First-principles data

Au₂In₃ intermetallic in P6₃/mmc / DFT-r2SCAN / modulus of rigidity: 20.0 GPa / elastic modulus (E): 55.3 GPa / Poisson's ratio: 0.38 / density: 10.6 g/cm3 / bulk modulus −V(∂P/∂V): 76.0 GPa / universal anisotropy index (5G_V/G_R + K_V/K_R − 6): 0.82
UCl₃·6H₂O in P2/c / r2SCAN+rVV10 / modulus of rigidity: 9.3 GPa / elastic modulus (E): 24.8 GPa / Poisson's ratio: 0.34 / density: 3.00 g/cm3 / bulk modulus −V(∂P/∂V): 24.9 GPa / universal anisotropy index (5G_V/G_R + K_V/K_R − 6): 0.65
Os in P6₃/mmc / DFT-r2SCAN / modulus of rigidity: 280 GPa / elastic modulus (E): 691 GPa / Poisson's ratio: 0.23 / density: 22.5 g/cm3 / bulk modulus −V(∂P/∂V): 430 GPa / universal anisotropy index (5G_V/G_R + K_V/K_R − 6): 0.02 [expt.: shear modulus = 275.2 GPa (single crystal, Hill average of measured single-crystal constants), Young's modulus = 675.2 GPa (single crystal, Hill average of measured single-crystal constants), Poisson's ratio = 0.25 (hexagonal, 293 K), density = 22.48 g/cm³ (hcp, 293 K), bulk modulus = 380 GPa (hcp)]
CuSbSe in Pmn2₁ / DFT-r2SCAN / modulus of rigidity: 22.0 GPa / elastic modulus (E): 59.8 GPa / Poisson's ratio: 0.36 / density: 6.84 g/cm3 / bulk modulus −V(∂P/∂V): 72.2 GPa / universal anisotropy index (5G_V/G_R + K_V/K_R − 6): 0.35
Na₂PtC₂ (sodium platinum carbide) in P3̄m1 / r2SCAN+rVV10 / modulus of rigidity: 26 GPa / elastic modulus (E): 68 GPa
Ca₂AuAs (calcium gold arsenide) in P2₁/m / DFT-r2SCAN / modulus of rigidity: 32 GPa / elastic modulus (E): 79 GPa
Sr2CoCuSn4 in Amm2 / DFT-r2SCAN / modulus of rigidity: 32.8 GPa / elastic modulus (E): 82.0 GPa / Poisson's ratio: 0.25 / density: 6.35 g/cm3 / bulk modulus −V(∂P/∂V): 54.0 GPa / universal anisotropy index (5G_V/G_R + K_V/K_R − 6): 0.18
LaTa₄O₁₂ (lanthanum tantalum oxide) in Im3̄m / DFT-r2SCAN / modulus of rigidity: 117 GPa / elastic modulus (E): 297 GPa / Poisson's ratio: 0.27 / density: 7.16 g/cm3 / bulk modulus −V(∂P/∂V): 215 GPa / universal anisotropy index (5G_V/G_R + K_V/K_R − 6): 0.96
Ti₂ZnIn intermetallic in P4/mmm / DFT-r2SCAN / modulus of rigidity: 67.1 GPa / elastic modulus (E): 166 GPa / Poisson's ratio: 0.24 / density: 6.61 g/cm3 / bulk modulus −V(∂P/∂V): 106 GPa / universal anisotropy index (5G_V/G_R + K_V/K_R − 6): 0.51
Cu₂Ti₅O₁₂ (copper titanium oxide) in P2₁/c / r2SCAN+U / modulus of rigidity: 91 GPa / elastic modulus (E): 238 GPa
Ti4VN5 in C2/m / DFT-r2SCAN / modulus of rigidity: 196 GPa / elastic modulus (E): 478 GPa / Poisson's ratio: 0.22 / density: 5.52 g/cm3 / bulk modulus −V(∂P/∂V): 285 GPa / universal anisotropy index (5G_V/G_R + K_V/K_R − 6): 0.11
ScNiSn intermetallic in Pnma / r2SCAN+rVV10 / modulus of rigidity: 45 GPa / elastic modulus (E): 119 GPa
La₃Al₂CrO₉ (lanthanum aluminum chromium oxide) in P3̄m1 / r2SCAN+U / modulus of rigidity: 134 GPa / elastic modulus (E): 331 GPa / Poisson's ratio: 0.24 / density: 6.64 g/cm3 / bulk modulus −V(∂P/∂V): 209 GPa / universal anisotropy index (5G_V/G_R + K_V/K_R − 6): 0.02
Ru2SiB2 in I4/mmm / DFT-r2SCAN / modulus of rigidity: 176 GPa / elastic modulus (E): 442 GPa
Ag₂HgSiTe₄ in I4̄ / DFT-r2SCAN / modulus of rigidity: 14 GPa / elastic modulus (E): 39 GPa
Y₅RuAu₂ intermetallic in Pbam / DFT-r2SCAN / modulus of rigidity: 21.6 GPa / elastic modulus (E): 59.0 GPa / Poisson's ratio: 0.36 / density: 7.76 g/cm3 / bulk modulus −V(∂P/∂V): 70.4 GPa / universal anisotropy index (5G_V/G_R + K_V/K_R − 6): 0.75